When IrSbSe in Pca21 is calculated with DFT-r2SCAN, the calculated density is 10.80 g/cm3, the energy relative to competing phases is -122 meV/atom and the E_coh per atom is 4.61 eV atom⁻¹. In the lab, IrSbSe (pyrite type, P213) shows a density of 11.04 g/cm³ (298 K, ordered, X-ray density).

When 3R-calcium disilicide is calculated with DFT-r2SCAN, the volume per atom is 22.4 Å^3/atom. In the lab, CaSi2 (P-3m1) shows a volume of 22.25 Å³/atom (diffraction).

When titanium mononitride in Fm-3m (lattice parameters set to TiC values) is calculated with DFT-PBEsol, the density of electronic states g(E) within roughly 0.2 eV on either side of the Fermi level is 0.441 states/eV per atom, the ⟨vF⟩ is 6.832 10⁵ m/s, the Hill shear modulus is 169.3 GPa, the Hill Young's modulus EH is 407.2 GPa, the second-order elastic constant C11 is 475.1 GPa and the second-order elastic constant C12 is 105.0 GPa. As measured, unstrained TiN (Fm-3m) has a shear modulus of 173 GPa (Brillouin scattering) and a Young's modulus of 450 GPa (298 K). As measured, unstrained TiN (cubic, Fm-3m) has a C11 of 625 GPa and a C12 of 165 GPa.

We ran GFN1-xTB (tight binding) on NbW2ReSe8 in Pmm2 (remark: doubtful: it relaxed to a cell whose proportions differ from the given one's by over 8%) and found that its volume per atom is 18.2 Å^3/atom.

We ran r²SCAN+U on Ti2O2F in C2/c and found that its calculated density is 4.19 g/cm3 and its energy relative to competing phases is 94 meV/atom.

We ran DFT (LDA) on RuCu2Al3 in P4/mmm and found that its formation enthalpy is -0.42 eV atom⁻¹.

When Tl3BiS3 in R3m is calculated with a fit to the RPA's screening (on r²SCAN's bands), the inverse screening length is 1.19 Å⁻¹.

When TmPO4 in I41/amd is calculated with DFT-r2SCAN (remark: 4f moments left out), the magnetic moment is 0.00 μB per atom.

We ran DFT-r2SCAN on CsIr2Ga2 in I4/mmm and found that its volume per atom is 20.7 Å^3/atom.

When NaMo2S4 in C2/m is calculated with DFT-PBEsol, the volume per atom is 18.8 Å^3/atom.

We ran DFT-HSE06 on BaAg2TiSe4 in Ama2 and found that its theoretical smallest direct band-gap energy Eg,dir is 2.15 eV.

When KAgSc2O4 in P-3m1 is calculated with DD-r²SCANH with spin-orbit coupling, the theoretical bandgap energy is 5.07 eV.

When IrPtCuBe in P4/nmm is calculated with DFT-PBEsol, the volume per atom is 12.0 Å^3/atom.

We ran DFT-r2SCAN on Cd3(BO3)As in R3c and found that its calculated density is 6.36 g/cm3, its energy relative to competing phases is 65 meV/atom and its E_coh per atom is 3.91 eV atom⁻¹.

We ran DFT-PBEsol on C40 chromium disilicide in P6222 and found that its volume per atom is 11.6 Å^3/atom. Experimentally, CrSi2 (P6222) has a volume of 12.02 Å³/atom (diffraction).

We ran DFT-HSE06 on ilmenite magnesium metastannate and found that its theoretical bandgap energy is 4.51 eV. Measurements on MgSnO3 (phase not stated) find an optical gap of 3.38 eV (film, direct allowed, spray-deposited from 1:1 Mg:Sn solution, annealed at 500 C, Tauc plot).